Q: What does G₀W₀@r2SCAN give for Cs₂KAsO₄ (Imm2)?
A: The least direct gap by G0W0 from r2SCAN is 5.77 eV and the excess of the least direct gap over the band gap by G0W0 from r2SCAN is 0.00 eV.

Task: estimate the G₀W₀@r2SCAN result for Rb₂ScInF₆ (Fm-3m) (start: r²SCAN).
Answer: least direct gap by G0W0 from r2SCAN 6.85 eV and excess of the least direct gap over the band gap by G0W0 from r2SCAN 0.36 eV

Q: What does G₀W₀@r2SCAN give for Ba2InNbO6 (Fm-3m)?
A: The least direct gap by G0W0 from r2SCAN is 5.53 eV and the excess of the least direct gap over the band gap by G0W0 from r2SCAN is 0.06 eV.

Task: estimate the G₀W₀@r2SCAN result for M-NdNbO₄ (remark: 4f levels left out).
Answer: least direct gap by G0W0 from r2SCAN 5.89 eV and excess of the least direct gap over the band gap by G0W0 from r2SCAN 0.06 eV

Task: estimate the G₀W₀@r2SCAN result for RbAs (P2₁/c) (start: r²SCAN).
Answer: least direct gap by G0W0 from r2SCAN 1.76 eV and excess of the least direct gap over the band gap by G0W0 from r2SCAN 0.07 eV

Task: estimate the G₀W₀@r2SCAN result for GaS (R-3m).
Answer: least direct gap by G0W0 from r2SCAN 2.91 eV and excess of the least direct gap over the band gap by G0W0 from r2SCAN 0.13 eV
In experiments on GaS (3-layer polytype, R-3m), the band gap is 2.55 eV (film, room-temperature photoluminescence).

Task: estimate the G₀W₀@r2SCAN result for NaNO₃ (P-1) (start: r²SCAN).
Answer: least direct gap by G0W0 from r2SCAN 8.09 eV and excess of the least direct gap over the band gap by G0W0 from r2SCAN 0.16 eV

Task: estimate the G₀W₀@r2SCAN result for B1 KH (start: r²SCAN).
Answer: least direct gap by G0W0 from r2SCAN 6.32 eV and excess of the least direct gap over the band gap by G0W0 from r2SCAN 0.00 eV

Task: estimate the G₀W₀@r2SCAN result for Mg₂PtO₄ (Imma).
Answer: least direct gap by G0W0 from r2SCAN 3.53 eV and excess of the least direct gap over the band gap by G0W0 from r2SCAN 0.08 eV

Task: estimate the G₀W₀@r2SCAN result for 2H-PbI₂ (P-3m1) (start: r²SCAN).
Answer: least direct gap by G0W0 from r2SCAN 3.49 eV and excess of the least direct gap over the band gap by G0W0 from r2SCAN 0.00 eV
When PbI2 (P-3m1) is measured, the band gap is 2.32 eV (hexagonal, 298 K).

Task: estimate the G₀W₀@r2SCAN result for Hg₃OI (P-1) (start: r²SCAN).
Answer: least direct gap by G0W0 from r2SCAN 2.05 eV and excess of the least direct gap over the band gap by G0W0 from r2SCAN 0.00 eV

Task: estimate the G₀W₀@r2SCAN result for BeRh2O4 (Fd-3m).
Answer: least direct gap by G0W0 from r2SCAN 2.83 eV and excess of the least direct gap over the band gap by G0W0 from r2SCAN 0.15 eV